## Ta2W4Mo (#166), ε_[0001] = +1.6%, uniaxial
HSE06 results
cell volume per atom: 16.4 Å³/atom

## Be2SnGeBi2As2 (C2)
PET-OMAD-S (machine-learned potential) results
cell volume per atom: 24.7 Å³/atom

## CsRb2UF6 (R3)
r2SCAN+U results
cell volume per atom: 24.3 Å³/atom

## BeZnTe2 (#160), under biaxial strain of +2.4% in the (0001) plane
PBEsol+D3(BJ) results
cell volume per atom: 24.8 Å³/atom

## Co2Ti3Sb(PO4)6 (#1)
r2SCAN+U results
cell volume per atom: 12.4 Å³/atom

## SnPbTi2O6 (P4mm)
PBEsol results
cell volume per atom: 13.0 Å³/atom

## VCoGa (#194)
r²SCAN results
cell volume per atom: 12.2 Å³/atom

## RbCuAuBr6 (P1)
r2SCAN+U+rVV10 results
cell volume per atom: 31.4 Å³/atom

## BaRhSi3 (#107)
LDA results
cell volume per atom: 18.5 Å³/atom

## LaRuF7 (P21/c)
r2SCAN+rVV10 results
cell volume per atom: 13.3 Å³/atom

## Sr3Au2Zn9 (#71)
r²SCAN results
cell volume per atom: 20.0 Å³/atom

## HfIrPdIn (#216)
r²SCAN results
cell volume per atom: 17.3 Å³/atom

## α-germanium
PBEsol results
cell volume per atom: 22.8 Å³/atom
experiment: volume = 22.64 Å³/atom (298 K, diffraction)

## Fr2NaAu2 (C2/c)
r²SCAN results
cell volume per atom: 39.5 Å³/atom

## HfZnIn (#194)
r²SCAN results
cell volume per atom: 19.0 Å³/atom

## LuCo3 (#166)
r²SCAN results
cell volume per atom: 14.0 Å³/atom

## In3Ga3Al2P8 (R3m)
PBEsol results
cell volume per atom: 22.1 Å³/atom

## Ca3Cu2Zn2P4 (#164)
PET-OMat-S (machine-learned potential) results
cell volume per atom: 18.9 Å³/atom
experiment: volume = 18.71 Å³/atom (diffraction)

## Fr2NbCl6 (Fm-3m)
r2SCAN+rVV10 results
cell volume per atom: 31.0 Å³/atom

## YAl3O6 (#146), ε_[0001] = +1.5%, uniaxial
PET-OMAD-S (machine-learned potential) results
cell volume per atom: 9.7 Å³/atom

## Gd2Ni8SiGe (#71)
HISS results
remark: doubtful
cell volume per atom: 14.2 Å³/atom

## Fe2AlB2 (#65), ε_[100] = +1.2%, uniaxial
PBEsol results
cell volume per atom: 8.9 Å³/atom
experiment: unstrained Fe2AlB2 (Cmmm): volume = 9.28 Å³/atom (diffraction)

## CoGaGe (#129), under biaxial strain of +2.4% in the (001) plane
PBEsol results
cell volume per atom: 14.5 Å³/atom

## Rb2Al2BiAsH2 (Pc), 2 + 2 superlattice
PET-MAD-S 1.6+D3(BJ) (machine-learned potential) results
cell volume per atom: 25.4 Å³/atom